According to r2SCAN+rVV10, cubic TaIrGe (F-43m, cubic) (temperature: 300, grain: 20) has a lattice thermal conductivity κL in the c direction at 300 K from the phonon BTE with the r2SCAN functional of 35.63 W/mK.

At the DFT-r2SCAN level, monoclinic Lu4HfGe2O12 (C2/m, monoclinic) (temperature: 300) shows a lattice thermal conductivity κL in the c direction at 300 K from the phonon BTE with the r2SCAN functional of 11.75 W/mK.

At the DFT-r2SCAN level, orthorhombic MgZn2Se3 (Cmc2_1, orthorhombic) (temperature: 300, grain: 20) shows a lattice thermal conductivity κL in the c direction at 300 K from the phonon BTE with the r2SCAN functional of 13.40 W/mK. Experiment gives MgZn2Se3 (alloy, P63mc) a thermal conductivity of 2.287 W/(m K) (295 K, photopyroelectric calorimetry).

At the DFT-r2SCAN level, cubic TaPtAl (F-43m, cubic) (temperature: 300) shows a lattice thermal conductivity κL in the c direction at 300 K from the phonon BTE with the r2SCAN functional of 57.91 W/mK.

According to r2SCAN+rVV10, trigonal PoSe2 (P-3m1, trigonal) (temperature: 300) has a lattice thermal conductivity κL in the c direction at 300 K from the phonon BTE with the r2SCAN functional of 1.47 W/mK.

At the r2SCAN+rVV10 level, monoclinic SrGeSe2 (P2_1/c, monoclinic) (temperature: 300) shows a lattice thermal conductivity κL in the c direction at 300 K from the phonon BTE with the r2SCAN functional of 3.01 W/mK.

According to DFT-r2SCAN, trigonal SrZnGaSi5As2 (P-3m1, trigonal) (temperature: 300) has a lattice thermal conductivity κL in the c direction at 300 K from the phonon BTE with the r2SCAN functional of 2.63 W/mK.

According to r2SCAN+rVV10, rhombohedral Tl2BaSe2 (R-3m, rhombohedral) (temperature: 300) has a lattice thermal conductivity κL in the c direction at 300 K from the phonon BTE with the r2SCAN functional of 0.90 W/mK.

According to r2SCAN+rVV10, monoclinic PbSnS2 (P2_1/c, monoclinic) (temperature: 300) has a lattice thermal conductivity κL in the c direction at 300 K from the phonon BTE with the r2SCAN functional of 1.61 W/mK. Experiment gives PbSnS2 (alloy, Pnma) a thermal conductivity of 0.4 W/(m K) (95% dense, 295 K, laser flash).

According to DFT-r2SCAN, GaAlN2 (R3m) (temperature: 300) has a lattice thermal conductivity κL in the c direction at 300 K from the phonon BTE with the r2SCAN functional of 115.45 W/mK.

At the r2SCAN+rVV10 level, trigonal Y2O2Se (P-3m1, trigonal) (temperature: 300) shows a lattice thermal conductivity κL in the c direction at 300 K from the phonon BTE with the r2SCAN functional of 15.14 W/mK.

At the DFT-r2SCAN level, zinc-blende AlN (temperature: 300, grain: 20) shows a lattice thermal conductivity κL in the c direction at 300 K from the phonon BTE with the r2SCAN functional of 312.83 W/mK. In experiments on AlN (wurtzite, P63mc), the thermal conductivity is 2.85 W/(cm K) (300 K, highest measured value).

At the DFT-r2SCAN level, tetragonal SrSeO4 (I4_1/a, tetragonal) (temperature: 300) shows a lattice thermal conductivity κL in the c direction at 300 K from the phonon BTE with the r2SCAN functional of 2.80 W/mK.